Computed values

| Formula | Space group | measured | Theory | Result |
|---|---|---|---|---|
| HfSc2Na2Se6 | C2/m | - | r2SCAN+rVV10 shifted to the HSE06 gap | refractive index along c* at a wavelength of 589 nm 2.56; refractive index na at 589 nm 3.03; RI at 589 nm (along b) 3.04 |
| C28H20N2 | P-1 | - | r2SCAN+rVV10 shifted to the HSE06 gap | refractive index at 589 nm in a direction 51° from the a axis 1.73; n(589 nm) at 47° from the b axis 2.21; index of refraction at 589 nm for light polarized 35° from the c-axis 3.22 |
| LaGaV2O8 | P-3m1 | - | r2SCAN shifted to the HSE06 gap | index of refraction at 589 nm for light polarized perpendicular to the c-axis 2.02; refractive index along the c axis at 589 nm 2.05 |
| C7H8N2 | I-4 | - | r2SCAN+rVV10 shifted to the HSE06 gap | index of refraction at 589 nm for light polarized perpendicular to the c-axis 1.80; refractive index along the c axis at 589 nm 1.90 |
| TiSrO3 | P6_3/mmc | TiSrO3 (Pm-3m): refractive index 2.264 (at 2000 nm, minimum deviation in a prism); TiSrO3 (cubic perovskite, Pm-3m): refractive index 2.38 (at 633 nm, 298 K) | r2SCAN shifted to the HSE06 gap | index of refraction at 589 nm for light polarized perpendicular to the c-axis 2.24; refractive index along the c axis at 589 nm 2.26 |
| Cs2PdRh2S4 | Fmmm | - | r2SCAN+rVV10 shifted to the HSE06 gap | refractive index na at 589 nm 2.91; RI at 589 nm (along b) 2.95; refractive index along the c axis at 589 nm 2.59 |
| In2ThBr6 | C2/c | - | r2SCAN+rVV10 shifted to the HSE06 gap | index of refraction at 589 nm for light polarized 28° from the c-axis 2.30; refractive index at 589 nm in a direction 25° from the a axis 2.35; RI at 589 nm (along b) 2.35 |
| GaPSe2S2 | C2 | - | r2SCAN+rVV10 shifted to the HSE06 gap | RI at 589 nm (along b) 2.58; refractive index at 589 nm in a direction 59° from the a axis 2.62; index of refraction at 589 nm for light polarized 15° from the c-axis 2.68 |
| MoNa2Br6 | R-3 | - | r2SCAN+U+rVV10 shifted to the HSE06 gap | index of refraction at 589 nm for light polarized perpendicular to the c-axis 2.07; refractive index along the c axis at 589 nm 1.92 |
| Fr2TeS2 | Cmc21 | - | r2SCAN+rVV10 shifted to the HSE06 gap | refractive index na at 589 nm 2.70; RI at 589 nm (along b) 2.12; refractive index along the c axis at 589 nm 2.61 |
| SrZrB2O6 | R-3 | - | r2SCAN shifted to the HSE06 gap | index of refraction at 589 nm for light polarized perpendicular to the c-axis 1.80; refractive index along the c axis at 589 nm 1.72 |
| BiCsBrF3 | C2/m | - | r2SCAN shifted to the HSE06 gap + SOC | refractive index at 589 nm in a direction 19° from the a axis 1.80; RI at 589 nm (along b) 1.80; index of refraction at 589 nm for light polarized 28° from the c-axis 1.92 |
| CuAg3Li3F8 | C2/m | - | r2SCAN shifted to the HSE06 gap | RI at 589 nm (close to the ab-plane normal) 1.63; refractive index at 589 nm in a direction 8° from the a axis 1.65; refractive index n for 589 nm light polarised nearly perpendicular to (010) 1.65 |
| CdCs2Br4 | Pnma | - | r2SCAN+rVV10 shifted to the HSE06 gap | refractive index na at 589 nm 1.79; RI at 589 nm (along b) 1.77; refractive index along the c axis at 589 nm 1.76 |
| BiSr2SbS5 | Cmc2_1 | - | r2SCAN shifted to the HSE06 gap + SOC | refractive index na at 589 nm 3.46; RI at 589 nm (along b) 3.09; refractive index along the c axis at 589 nm 3.68 |
| Na2Ba6Nb2O17P2 | P-3m1 | - | r2SCAN shifted to the HSE06 gap | index of refraction at 589 nm for light polarized perpendicular to the c-axis 1.92; refractive index along the c axis at 589 nm 1.93 |
| C3H8CaNO7P | P21 | - | r2SCAN+rVV10 shifted to the HSE06 gap | refractive index at 589 nm in a direction 25° from the a axis 1.57; index of refraction at 589 nm for light polarized 10° from the c-axis 1.63; RI at 589 nm (along b) 1.63 |
| CaCl2·H2O | Pnma | - | r2SCAN+rVV10 shifted to the HSE06 gap | refractive index na at 589 nm 1.72; RI at 589 nm (along b) 1.74; refractive index along the c axis at 589 nm 1.74 |
| Hf2Ce2O5Se2 | I4/mmm | - | r2SCAN shifted to the HSE06 gap | index of refraction at 589 nm for light polarized perpendicular to the c-axis 2.32; refractive index along the c axis at 589 nm 2.20 |
| C7H4BrF2NO | P2_12_12_1 | - | r2SCAN+rVV10 shifted to the HSE06 gap | refractive index na at 589 nm 1.76; RI at 589 nm (along b) 1.74; refractive index along the c axis at 589 nm 1.92 |
| (NH4)2C4N12 | C2/m | - | r2SCAN+rVV10 shifted to the HSE06 gap | index of refraction at 589 nm for light polarized 58° from the c-axis 1.50; RI at 589 nm (along b) 1.83; refractive index at 589 nm in a direction 18° from the a axis 2.12 |
| MnFe2Ti3P6O24 | P1 | - | r2SCAN+U shifted to the HSE06 gap | n(589 nm) at 60° from the b axis 1.89; index of refraction at 589 nm for light polarized 54° from the c-axis 1.91; refractive index at 589 nm in a direction 28° from the a axis 1.94 |
| K2BiScSe4 | P2/m | - | r2SCAN+rVV10 shifted to the HSE06 gap | RI at 589 nm (close to the ab-plane normal) 2.65; RI at 589 nm (along b) 3.09; refractive index at 589 nm in a direction 3° from the a axis 3.20 |
| ZrSeS | P3m1 | - | r2SCAN+rVV10 shifted to the HSE06 gap | index of refraction at 589 nm for light polarized perpendicular to the c-axis 4.65; refractive index along the c axis at 589 nm 3.33 |
| BiSO4F | Pnma | - | r2SCAN shifted to the HSE06 gap | refractive index na at 589 nm 1.82; RI at 589 nm (along b) 1.83; refractive index along the c axis at 589 nm 1.82 |
| NaRhCl4 | C2/c | - | r2SCAN+rVV10 shifted to the HSE06 gap | refractive index at 589 nm nearly parallel to a* 1.99; RI at 589 nm (along b) 2.05; index of refraction at 589 nm for light polarized 5° from the c-axis 2.13 |
| KCN | Cc | KCN (Fm-3m): refractive index 1.41 (single crystal, at 589 nm, 298 K) | r2SCAN shifted to the HSE06 gap | refractive index na at 589 nm 1.42; refractive index along c* at a wavelength of 589 nm 1.51; RI at 589 nm (along b) 1.51 |
| Cs2GeBr5F | I4mm | - | r2SCAN+rVV10 shifted to the HSE06 gap | index of refraction at 589 nm for light polarized perpendicular to the c-axis 1.92; refractive index along the c axis at 589 nm 1.88 |
| K3Np2PuTe6 | C2/m | - | r2SCAN+rVV10 shifted to the HSE06 gap | RI at 589 nm (along b) 2.27; refractive index at 589 nm in a direction 4° from the a axis 2.46; RI at 589 nm (close to the ab-plane normal) 2.43 |
| C4H12N2S2Zn | C2/c | - | r2SCAN+rVV10 shifted to the HSE06 gap | refractive index along c* at a wavelength of 589 nm 1.76; RI at 589 nm (along b) 1.77; refractive index na at 589 nm 1.81 |
| Sc2BiTl3S6 | C2/m | - | r2SCAN shifted to the HSE06 gap + SOC | index of refraction at 589 nm for light polarized 16° from the c-axis 3.82; refractive index at 589 nm in a direction 33° from the a axis 3.84; RI at 589 nm (along b) 3.85 |
| BiTl5Se4 | C2/m | - | r2SCAN+rVV10 shifted to the HSE06 gap | refractive index at 589 nm nearly parallel to a* 4.74; index of refraction at 589 nm for light polarized 8° from the c-axis 4.97; RI at 589 nm (along b) 5.10 |